W2MoS4Te2 [Cm], sheet, 2 layers
functional: HSE06+D3
cleavage energy: 0.46 J/m²

Ba2IrPdGa6 [R-3m]
functional: r2SCAN
plasma frequency: 2.56 eV
rms Fermi velocity: 3.44 ×10⁵ m/s
resistivity times mean free path: 28.1 ×10⁻¹⁶ Ω m²
lowest plasma frequency: 2.49 eV
highest plasma frequency: 2.59 eV
resistivity times mean free path along best axis: 27.1 ×10⁻¹⁶ Ω m²

oP10-iron tetraboride
functional: r2SCAN
shear modulus: 206 GPa
Young's modulus: 497 GPa
Poisson ratio: 0.21
density: 4.63 g/cm³
hydrostatic bulk modulus: 274 GPa
universal anisotropy index: 0.44
lab value: bulk modulus = 252 GPa (orthorhombic Pnnm, 300 K, single crystal X-ray diffraction in diamond anvil cell)

CrFeAl2 [Fm-3m], double counting: fixed, bands: pbesol, kelvin: 600
functional: PBEsol+DMFT at 600 K with a fixed double counting
magnetic ions' share of the states at the poorer edge of the gap by DMFT, taken as 0 if there is no gap or a wide band sets it: 0.00 %

C$_8$Br$_8$O$_2$Te$_2$ [P-1]
functional: LDA
remark: doubtful
hole mass (harmonic mean over directions): 4.177 m_e

MgHg$_4$STe$_4$ [Imm2], under uniaxial strain of -3% in the [001] direction, other dimensions fixed
functional: PBEsol+D3
energy relative to the unstrained cell: 4.629 meV/atom
uniaxial stress, positive in tension: -1.627 GPa

RbSr$_2$IO$_6$ [P2$_1$/c]
functional: r2SCAN
field gradient Vzz (Rb): -8.96 ×10²¹ V/m²
field gradient's asymmetry (Rb): 0.32
quadrupole coupling size (Rb): 28.9 MHz
highest NQR line (Rb): 14.7 MHz
field gradient Vzz (Sr): 6.52 ×10²¹ V/m²
field gradient's asymmetry (Sr): 0.85

La$_3$AlS$_6$ [Cmc2$_1$]
functional: r2SCAN+rVV10
elastic constant (C44): 22.6 GPa
elastic constant (C55): 19.4 GPa
elastic constant (C66): 21.8 GPa

Cu$_2$ZnO$_4$ [I4$_1$/amd]
functional: r2SCAN
electron mass (in the ab plane): 1.4 m_e
electron mass (along c): 16 m_e

FrRb$_3$I$_4$ [Cmmm]
functional: DD-RSH-CAM
calculated smallest direct gap: 6.397 eV

SmPuN$_2$Br [P2$_1$/m]
functional: r2SCAN
electron effective mass: 12.00 electron masses

AlSiCN [P3m1]
functional: r2SCAN
largest shear thickness coupling k2: 2.4 %
largest clamped film e31f: 0.60 C/m²
largest harvesting figure: 4.4 GPa

La$_3$Ni$_4$Zn$_7$ [C2/m]
functional: r2SCAN
volume: 17.5 Å³ per atom

Ba$_2$SrMg$_2$Cu$_2$P$_4$ [P-3m1]
functional: HSE06
calculated band gap: 0.80 eV

KCuFeS2 [I-4m2]
functional: r2SCAN
magnetic moment: 0.00 μB per atom

La$_2$Rh$_5$B$_4$ [Fmmm]
functional: r2SCAN
highest phonon energy: 85 meV

Bi$_2$TeS$_2$ [R3m], 300 K
functional: r2SCAN+rVV10
lattice thermal conductivity (a): 2.1 W/(m K)
lattice thermal conductivity (b): 2.1 W/(m K)
lattice thermal conductivity (c): 0.83 W/(m K)

Cu$_2$HgIn$_2$S$_5$ [Cm]
functional: r2SCAN
shear modulus: 23.7 GPa
Young's modulus: 63.9 GPa
Poisson ratio: 0.35
density: 5.39 g/cm³
hydrostatic bulk modulus: 69.1 GPa
universal anisotropy index: 1.1

TiAg$_3$ [P4/nmm]
functional: r2SCAN
colour CIELAB (L*): 89
colour CIELAB (a*): -1
colour CIELAB (b*): 2
colour CIELAB (C*): 2

kanonaite (MnAlSiO$_5$)
functional: HSE06
sizes of the largest moments within atomic spheres (Mn): 3.26 μB

C$_{15}$H$_{10}$O$_2$ [P-1], at 1 GPa
functional: rVV10
lowest optical phonon at the zone centre (negative if imaginary): 38.95 cm⁻¹

Mn$_6$CoPt [P4/mmm]
functional: r2SCAN
magnetic moment: 0.88 μB per atom

AgCu$_3$Pt$_2$ [P3m1]
functional: EAM (force field)
lowest optical phonon at the zone centre (negative if imaginary): 32.88 cm⁻¹

Y$_2$CBr$_2$ [R-3m], point defect $\mathrm{H_{i}}$
functional: a hydrogen-like model (on r2SCAN+rVV10's band mass)
remark: a hydrogen-like estimate
defect's donor level, below the conduction-band bottom: 0.02 eV
defect's deepest level, from the nearer band edge: 0.02 eV

AlMoO$_4$ [Cmmm]
functional: r2SCAN+U
energy above hull: 23 meV/atom
density: 5.17 g/cm³

In$_3$HfF$_7$ [Cm], hole-type charge carriers
functional: HSE06 with spin–orbit coupling
Seebeck coefficient at 300 K (doping 1e+18 per cm³): 648 μV/K
Seebeck coefficient at 300 K (doping 1e+19 per cm³): 450 μV/K
Seebeck coefficient at 300 K (doping 1e+20 per cm³): 253 μV/K
Seebeck coefficient at 300 K (doping 1e+21 per cm³): 69 μV/K

Rb$_2$Pd$_3$Se$_4$ [Fddd], point defect $\mathrm{Pd_{Rb}}$
functional: r2SCAN+rVV10 with HSE06 band edges
unpaired electrons (charge 0): 1
unpaired electrons (charge -1): 0.00

PdAuO2 [P63/mmc]
functional: r2SCAN
colour CIELAB (L*): 65
colour CIELAB (a*): -2
colour CIELAB (b*): -5
colour CIELAB (C*): 5

Cu$_2$Al$_2$SeS$_3$ [C2], point defect $\mathrm{Cr_{Cu}}$
functional: r2SCAN with HSE06 band edges
unpaired electrons (charge +1): 4
unpaired electrons (charge 0): 5
unpaired electrons (charge -1): 4

ScAg$_3$In [Cmcm]
functional: r2SCAN
plasma frequency: 3.93 eV
rms Fermi velocity: 6.54 ×10⁵ m/s
resistivity times mean free path: 22.2 ×10⁻¹⁶ Ω m²
lowest plasma frequency: 2.58 eV
highest plasma frequency: 5.03 eV
resistivity times mean free path along best axis: 15.1 ×10⁻¹⁶ Ω m²

Pb2(BO3)Br [P321], electrons
functional: HSE06 with spin–orbit coupling
Seebeck coefficient at 600 K (doping 1e+18 per cm³): -693 μV/K
Seebeck coefficient at 600 K (doping 1e+19 per cm³): -495 μV/K
Seebeck coefficient at 600 K (doping 1e+20 per cm³): -300 μV/K
Seebeck coefficient at 600 K (doping 1e+21 per cm³): -122 μV/K

TlCe$_2$CuS$_4$ [Cmcm]
functional: r2SCAN
electrons per atom (filled shells, Tl 6s): 1.9
band centre from the valence band top (filled shells, Tl 6s): -5.35 eV
electrons per atom (filled shells, Tl 6p): 0.8
electrons per atom (filled shells, Ce 5d): 1.8
electrons per atom (filled shells, Ce 4f): 1.2
band centre from the valence band top (filled shells, Ce 4f): -0.28 eV